First-principles data

Sr2Mn2O5 in Ima2 by HSE06 => size of the largest magnetic moment inside any manganese atomic sphere 3.22 Bohr magnetons; vs experimental value: Sr2Mn2O5 (Pbam): ordered moment = 3.44 μB (for Mn, 20 K, neutron powder diffraction)